Computed values

Ba2SrIrO6 (Fm-3m) was studied in r2SCAN, where its density equals 6.87 g/cm³.

LiSiON (Pca21) was studied in r2SCAN (remark: signs depend on the cell's orientation), where its piezoelectric strain coefficient (d15) equals 0.9 pC/N, its piezoelectric strain coefficient (d24) equals 2.1 pC/N, its piezoelectric strain coefficient (d31) equals 0.5 pC/N, its piezoelectric strain coefficient (d32) equals 2.4 pC/N and its piezoelectric strain coefficient (d33) equals -4.3 pC/N.

Within r2SCAN, TcInLi4O6 (C2) is found to have an effective density of valence states at 300 K of 3.4e+20 per cm³, a distance to the next valence band of its spin of 0.17 eV and a distance to the valence top of the other spin of 1.45 eV.

Mo3Nb2Hf (Cmmm) was studied in PET-OMat-S (machine-learned potential), where its volume equals 17.4 Å³ per atom.

Within r2SCAN, Mg3Zn2O5 (R-3m) is found to have a theoretical band gap of 3.64 eV.

Within r²SCAN+rVV10, SnPuK2Te4 (P2/m) is found to have an electrons per atom (filled shells, K 3p) of 6.0, a band centre from the Fermi level (filled shells, K 3p) of -14.21 eV, an electrons per atom (filled shells, Pu 6d) of 2.2, an electrons per atom (filled shells, Pu 5f) of 5.3, a band centre from the Fermi level (filled shells, Pu 5f) of -0.92 eV and an electrons per atom (filled shells, Sn 5s) of 1.7.

CdCu2SiSe2Te2 (Fmm2) (-1.5% biaxial strain in the (100) plane) was studied in r2SCAN, where its energy relative to the unstrained cell equals 3.806 meV/atom and its mean in-plane stress, positive in tension equals -1.573 GPa.

SrAuIn6 (P4/mmm) was studied in r2SCAN, where its resistivity times mean free path along worst axis equals 29.3 ×10⁻¹⁶ Ω m².

Sc3YLa4Se8 (R-3m) was studied in r2SCAN, where its resistivity times mean free path along worst axis equals 15.9 ×10⁻¹⁶ Ω m².

Within r²SCAN+rVV10, Cmc21 Bi2SiO5(100) on Cmc21 SrBi2Ta2O9(100) is found to have a work of separation of 2.43 J/m² and a shortest distance across of 2.27 Å.

Within r2SCAN, Cs3HSe2O8 (P21/m) is found to have an energy above hull of 0.0 meV/atom, a cohesive energy of 3.69 eV/atom and a density of 4.17 g/cm³.

When Rb2PtCl6 (Fm-3m) is measured, the refractive index is 1.817 (powder, at 589 nm, grain immersion in white light). vacancy-ordered double perovskite Rb2PtCl6 (Fm-3m) was studied in G0W0+BSE, where its refractive index at 589 nm with excitons equals 1.841.

Zn8Cu4Ca (I4/mmm) was studied in r2SCAN, where its resistivity times mean free path along worst axis equals 13.3 ×10⁻¹⁶ Ω m².

Within PET-OMAD-S (machine-learned potential), Al3GaSbAs3 (P3m1) is found to have an energy of formation of -0.29 eV per atom.

Within r²SCAN+rVV10, C4H12Si (Pnma) is found to have an energy above hull of 32 meV/atom, a cohesive energy of 3.98 eV/atom and a density of 0.94 g/cm³.

Within r²SCAN+rVV10 with HSE06 band edges, Te substituting for Sb in orthorhombic BiSbSe3 is found to have a zero phonon line (hole capture at charge -1) of 0.97 eV, a relaxation energy (hole capture at charge -1) of 0.31 eV, a mean phonon energy (hole capture at charge -1) of 11 meV, a lower bound on the Huang Rhys factor (hole capture at charge -1) of 29.2, a classical barrier to nonradiative capture (hole capture at charge -1) of 0.35 eV and an emission peak if radiative (hole capture at charge -1) of 0.66 eV.

ZrCuAl2 (R-3m) was studied in r2SCAN, where its field gradient Vzz (Al) equals 0.60 ×10²¹ V/m², its field gradient's asymmetry (Al) equals 0.95, its quadrupole coupling size (Al) equals 2.14 MHz and its highest NQR line (Al) equals 0.572 MHz.

Within r2SCAN, Ta5HfC4 (C2/m) is found to have a bulk modulus of 263 GPa.

Y8CSe4S3 (R-3m) was studied in r2SCAN, where its bulk modulus equals 90 GPa.

The (10-1) surface of Ga24GeSi5O48 (P2/m) was studied in r2SCAN, where its surface energy equals 0.92 J/m².

Within r²SCAN+U, Ti2Mn3Co3O16 (Cm) is found to have a mean Bader basin volume (Co) of 6.7 Å³, a mean Bader basin volume (Mn) of 6.6 Å³, a mean Bader basin volume (Ti) of 7.0 Å³ and a mean Bader basin volume (O) of 11.9 Å³.

Within r2SCAN, Ba3YIn2O6 (P-3m1) is found to have a reflectance (450 nm) of 23 %, a reflectance (550 nm) of 14 %, a reflectance (633 nm) of 13 % and a reflectance (650 nm) of 13 %.

Within r2SCAN, PdCaTeO6 (10-12) (P-31c) (outermost layer 2 O, subsurface 2 O and PdTe) is found to have an outer atoms move out from slab middle (O) of 0.00 Å.

Y3Si5 (Fdd2) was studied in r2SCAN, where its energy of formation equals -0.72 eV per atom.